Calculated properties

Task: estimate the r2SCAN result for Zn2In2As2SeS (Pm) (2 + 2 superlattice).
Answer: volume per atom 25.0 Å³ per atom

Q: What does r2SCAN+rVV10 give for NbOF3 (P-1)?
A: The volume per atom is 16.6 Å³ per atom.

Q: What does r2SCAN give for rhombohedral intermetallic Ba₃Mg₇Zn₂ (R-3m, rhombohedral)?
A: The volume per atom is 29.6 Å³ per atom.

Q: What does r2SCAN give for tetragonal intermetallic Pt₆ZnAl (P4/mmm, tetragonal)?
A: The volume per atom is 14.7 Å³ per atom.

Q: What does r2SCAN+rVV10 give for a chemically disordered alloy of In₃.₅Ga₃.₅Te₁₀ (R32, rhombohedral)?
A: The volume per atom is 34.0 Å³ per atom.

Task: estimate the MACE-MPA-0 (machine-learned potential) result for SrPdP (Amm2).
Answer: volume per atom 22.2 Å³ per atom

Q: What does r2SCAN give for trigonal Hf₄Ti₃In₂PbB₆N₂ (P3m1, trigonal)?
A: The volume per atom is 13.3 Å³ per atom.

Q: What does PET-OMat-S (machine-learned potential) give for Heusler MnCo₂Ge (biaxial ε∥ = +3%, (001) plane)?
A: The volume per atom is 12.1 Å³ per atom.

Task: estimate the MEAM (force field) result for monoclinic intermetallic Fe₅CoNi (Cm, monoclinic) (biaxial ε∥ = -4.5%, (100) plane).
Answer: volume per atom 11.7 Å³ per atom

Task: estimate the PET-OMat-S (machine-learned potential) result for Ru8Si (I4/mmm).
Answer: volume per atom 13.7 Å³ per atom

Task: estimate the PBEsol result for trigonal intermetallic BaMgCu₂Al₂ (P-3m1, trigonal).
Answer: volume per atom 21.0 Å³ per atom

In the lab, unstrained Nb3Sn (Pm-3n) shows a volume of 18.49 Å³/atom (diffraction).
Q: What does r2SCAN give for A15 niobium-tin (under uniaxial strain of +1.6% in the [001] direction)?
A: The volume per atom is 18.7 Å³ per atom.